First-principles data

Q: What does HSE06+D3 give for NaHS (P4/nmm)?
A: The volume is 19.1 Å³/atom.

Task: estimate the r²SCAN result for Pd6CuSn2 (P42/mnm).
Answer: electronic density of states N(EF) with SO coupling 0.39 per eV per atom

Q: What does r²SCAN give for Mg2HfZrRh4 (P4/mmm)?
A: The EFG tensor eigenvalue Vzz for Hf is -0.62 ×10²¹ V/m², the Hf quadrupolar asymmetry parameter ηQ is 0.00, the absolute value of eQV_zz/h at the hafnium nucleus is 50.9 MHz, the highest ν_NQR(Hf) is 10.9 MHz, the EFG tensor eigenvalue Vzz for Rh is -0.39 ×10²¹ V/m² and the Rh quadrupolar asymmetry parameter ηQ is 0.51.

In the lab, LiGaO2 (Pna21) shows a density of 4.17 g/cm³ (orthorhombic, single crystal).
Task: estimate the r²SCAN result for LiGaO2 (Pna21).
Answer: shear modulus 50.5 GPa, modulus of elasticity in tension 129 GPa, lateral contraction ratio ν 0.27, ρ_calc 4.21 g/cc, hydrostatic bulk modulus 94.7 GPa and A^U 0.08

Q: What does r²SCAN+U give for Sr2VF7 (P21/c)?
A: The V 3d electron count per atom (filled states) is 2.9, the centroid of the occupied V 3d PDOS (E_VBM = 0) is -2.15 eV, the F 2p electron count per atom (filled states) is 5.7 and the centroid of the occupied F 2p PDOS (E_VBM = 0) is -4.20 eV.

Task: estimate the r²SCAN with spin–orbit coupling result for Rb2Sr(SeO3)2 (R-3m).
Answer: r2SCAN+SOC band gap 4.78 eV

Q: What does r²SCAN give for Au2GaBi (Pmmn)?
A: The absolute value of eQV_zz/h at the bismuth nucleus is 134 MHz and the highest ν_NQR(Bi) is 22.4 MHz.

Q: What does r²SCAN give for MnRh2Al3 (P4/mmm)?
A: The volume is 13.4 Å³/atom.

Q: What does r²SCAN+rVV10 give for AgIn4SbSe8 (R3m)?
A: The average on-site force constant of Ag is 53 N/m, the average on-site force constant of In is 100 N/m, the average on-site force constant of Sb is 109 N/m and the average on-site force constant of Se is 99 N/m.

Task: estimate the r²SCAN result for the Mg3Bi2(111) surface (Ia-3).
Answer: specific surface energy 0.36 J/m²

Q: What does r²SCAN+rVV10 give for CsAsTe (I-4)?
A: The volume is 46.7 Å³/atom.

Q: What does r²SCAN give for YNiRh2Si2 (Imma)?
A: The EFG tensor eigenvalue Vzz for Y is -4.96 ×10²¹ V/m², the Y quadrupolar asymmetry parameter ηQ is 0.14, the EFG tensor eigenvalue Vzz for Ni is -1.40 ×10²¹ V/m², the Ni quadrupolar asymmetry parameter ηQ is 0.40, the absolute value of eQV_zz/h at the nickel nucleus is 5.48 MHz and the highest ν_NQR(Ni) is 2.81 MHz.

Q: What does HSE06 give for the Zn3GaAlSe6(11-20) surface (R3) (GaAlSe3-terminated, with Zn2Se3 beneath, from the bulk band edges)?
A: The VBM depth below vacuum is 6.76 eV.

Q: What does r²SCAN give for ZnPt(CN)4 (P42/mcm)?
A: The energy above hull (E_hull) is 225 meV/atom, the cohesive energy per atom is 5.58 eV atom⁻¹, the ρ_calc is 3.14 g/cc and the formation enthalpy with spin-orbit coupling is 0.097 eV atom⁻¹.

In the lab, AgAlS2 (I-42d) shows a volume of 20.80 Å³/atom (diffraction).
Task: estimate the PBEsol+D3(BJ) result for chalcopyrite AgAlS2 (I-42d).
Answer: volume 20.1 Å³/atom

Q: What does r²SCAN give for CaNi2Ga2 (P4/nmm)?
A: The mean net atomic charge of Ca from Bader analysis is 1.41 e, the mean net atomic charge of Ni from Bader analysis is -0.62 e and the mean net atomic charge of Ga from Bader analysis is -0.08 e.